Calculated properties

With HSE06, we obtain for CrHP2O7·7H2O (P-1) a theoretical energy gap of 5.7 eV.
Calculations on CuGaAl4Se8 (P-42m) with HSE06 yield a theoretical energy gap of 2.0 eV.
With HSE06, we obtain for Ag3MnCl7 (Cm) a theoretical energy gap of 0.0 eV.
Calculations on Na2HfCl2Br4 (C2/m) with MVS yield a theoretical energy gap of 4.1 eV.
Calculations on Ca4CuAu (C2/c) with r²SCAN yield a theoretical energy gap of 0.0 eV.
Calculations on Al3PSb2 (Pmm2) with TM yield a theoretical energy gap of 0.5 eV.
With HSE06, we obtain for Li2MgZr2N4 (R-3m) a theoretical energy gap of 2.4 eV.
Calculations on wurtzite CdTe (uniaxially strained by +1% along [0001]) with HSE06 yield a theoretical energy gap of 1.5 eV. As measured, CdTe (P63mc) has a band gap of 1.47 eV (film, UV-Vis absorption).
Calculations on Cs2NiIClBr2 (Pm) (using the Cs2PtIClBr2 cell parameters) with GGA-PBEsol yield a theoretical energy gap of 0.6 eV.
Calculations on MnCr2TiSe6 (R3) with PBEsol+DMFT yield a theoretical energy gap of 0.3 eV.
With r²SCAN, we obtain for a (100)-oriented CoPt3Ni2 surface (C2/m) (film thickness 12.9 Å) a theoretical energy gap of 0.0 eV.
With optPBE-vdW, we obtain for a (010)-oriented Ag2ZnIn2S5 surface (Cm) (film thickness 7.9 Å) a theoretical energy gap of 1.1 eV.
Calculations on HfSiS (P4/nmm) with HSE06 yield a theoretical energy gap of 0.0 eV. Experiment gives it a band gap of 0 eV (PbFCl-type tetragonal, metallic, no gap).
Calculations on Zn3Ga2Te4 (Pmm2) with HSE06 yield a theoretical energy gap of 0.6 eV.
Calculations on NaTl2NpS4 (P2/m) with HSE06 yield a theoretical energy gap of 0.5 eV.
With r²SCAN, we obtain for CuAlTe2 (Pmn21) a theoretical energy gap of 0.5 eV. When CuAlTe2 (chalcopyrite, I-42d) is measured, the band gap is 2.06 eV (300 K).
With optB86b-vdW, we obtain for Pt7Pd (Fm-3m) (6 GPa) a theoretical energy gap of 0.0 eV.
With optB86b-vdW, we obtain for β-In2Se3 (R-3m) a theoretical energy gap of 0.0 eV. Experimentally, it has a band gap of 1.31 eV (β).
With GW (G₀W₀@HSE06), we obtain for SrNi4O8 (R-3m) a theoretical energy gap of 2.2 eV.
With HSE06, we obtain for ordered ZnSi0.25Ge0.75O3 (Cm) ((010)-plane biaxial strain: +3%) a theoretical energy gap of 4.7 eV.
With r²SCAN+rVV10, we obtain for Ge6SSeTe4 (P3m1) (-3% biaxial strain parallel to (0001), zero out-of-plane strain) a theoretical energy gap of 0.0 eV.
With DD-r²SCANH with spin-orbit coupling, we obtain for RbCu2PaS4 (C2/m) a theoretical energy gap of 1.9 eV.
With HSE06, we obtain for Rb3ClIBr (Imm2) a theoretical energy gap of 5.0 eV.
With HSEsol, we obtain for NaLi6Pb8Cl24 (C2) a theoretical energy gap of 1.5 eV.